formula & method & unit cell volume \\
\hline
Cu2HgI4 (β, I-42m, Z = 2) & experiment & 452.7 Å³, or 32.33 Å³ per atom \\
CuSO4 (Pnma, Z = 4, single crystal, 100 K, single-crystal X-ray diffraction) & experiment & 270.6 Å³, or 11.27 Å³ per atom \\
Ni5P4 (Ni5P4 type, P63mc, Z = 4, annealed at 700 C, with Ni2P, X-ray diffraction) & experiment & 439 Å³, or 12.19 Å³ per atom \\
Li2SrSiO4 (P3121, Z = 3) & experiment & 272.2 Å³, or 11.34 Å³ per atom \\
MgCo6Ge6 (P6/mmm, 13 atoms per cell, diffraction) & experiment & 172.5 Å³, or 13.27 Å³ per atom \\
UO (NaCl type, Fm-3m, Z = 4, 298 K) & experiment & 119.8 Å³, or 14.98 Å³ per atom \\
EuZn2Sn2 (P4/nmm, Z = 2, X-ray diffraction) & experiment & 233.1 Å³, or 23.31 Å³ per atom \\
CaPd2 (Fd-3m, Z = 8, powder) & experiment & 450.3 Å³, or 18.76 Å³ per atom \\
K4BeP2 (R-3m, hexagonal axes, Z = 3, diffraction) & experiment & 679.6 Å³, or 32.36 Å³ per atom \\
Be3Al2Si6O18 (beryl, P6/mcc, 58 atoms per cell, 298 K) & experiment & 675.8 Å³, or 11.65 Å³ per atom \\
BaNd2CuO5 (P4/mbm, Z = 2, diffraction) & experiment & 260.8 Å³, or 14.49 Å³ per atom \\
Nd2Ir2O7 (Fd-3m, 88 atoms per cell, single crystal, powder and single-crystal XRD) & experiment & 1120 Å³, or 12.73 Å³ per atom \\
H6C2SO2 (Cmcm, Z = 4, 4 K, diffraction) & experiment & 405.8 Å³, or 9.22 Å³ per atom \\
Ba3(VO4)2 (R-3m, hexagonal axes, Z = 3, single crystal, 298 K) & experiment & 617.4 Å³, or 15.83 Å³ per atom \\
LuNi2 (Fd-3m, Z = 8, powder X-ray diffraction) & experiment & 352.5 Å³, or 14.69 Å³ per atom \\
MgMnF6 (LiSbF6 type, R-3, hexagonal axes, 24 atoms per cell) & experiment & 286.3 Å³, or 11.93 Å³ per atom \\